{"formula": "CeIrPtB2", "sg": "Fdd2, no. 43", "xc": "PBE", "bulk modulus [GPa]": 172}
{"formula": "LuCoGe", "sg": "Pnma, no. 62", "xc": "r2SCAN", "density [g/cm³]": 10.18, "energy above competing phases [meV/atom]": -9, "cohesive energy [eV/atom]": 4.95, "states at Fermi level [per eV per atom]": 0.36}
{"formula": "BaH2", "sg": "P4/nmm", "expt.": "BaH2 (Pnma): density 4.21 g/cm³ (298 K)", "xc": "r2SCAN", "density [g/cm³]": 4.11, "energy above competing phases [meV/atom]": 23, "cohesive energy [eV/atom]": 2.85}
{"formula": "PtB", "sg": "P-3m1, no. 164", "expt.": "PtB (P63/mmc): density 17.253 g/cm³ (X-ray)", "xc": "r2SCAN", "density [g/cm³]": 14.73, "cohesive energy [eV/atom]": 6.14, "states at Fermi level [per eV per atom]": 0.083}
{"formula": "LaIrSbO", "sg": "P4/nmm, no. 129", "xc": "r2SCAN", "density [g/cm³]": 9.68, "energy above competing phases [meV/atom]": 18, "cohesive energy [eV/atom]": 6.03, "states at Fermi level [per eV per atom]": 0.31}
{"formula": "Tl3WO3F3", "sg": "Pc", "xc": "r2SCAN+rVV10", "density [g/cm³]": 8.43, "energy above competing phases [meV/atom]": -29, "cohesive energy [eV/atom]": 4.76}
{"formula": "Na3YI6", "sg": "R3", "xc": "HSE06", "calculated least direct gap [eV]": 4.46}
{"formula": "B33 ZrNi", "sg": "Cmcm, no. 63", "expt.": "volume 16.65 Å³/atom (diffraction)", "xc": "PBEsol", "volume [Å³ per atom]": 16.1}
{"formula": "LuCuGe", "sg": "P63mc", "xc": "r2SCAN", "volume [Å³ per atom]": 17.6}
{"formula": "CeCu2Ge2", "sg": "I4/mmm", "case": "+2.25% biaxial strain in the (001) plane, other dimensions held", "expt.": "unstrained CeCu2Ge2 (ThCr2Si2 type, I4/mmm): ordered moment 0.74 μB (for Ce, incommensurate modulated order, neutron powder diffraction)", "xc": "PBE", "largest spin moment on one atom [μB]": 0.657, "energy relative to the unstrained cell [meV/atom]": 11.73, "mean in-plane stress, positive in tension [GPa]": 4.314}
{"formula": "Pb5Si3C4", "sg": "Pm, no. 6", "xc": "LDA", "density of states within about 0.4 eV of the Fermi level [states/eV per atom]": 0.293}
{"formula": "fluorite-type CoSi2", "case": "-3% [111] uniaxial strain, lateral dimensions fixed", "xc": "PET-MAD-S 1.6 (machine-learned potential)", "lowest optical phonon at the zone centre (negative if imaginary) [cm⁻¹]": 319.1}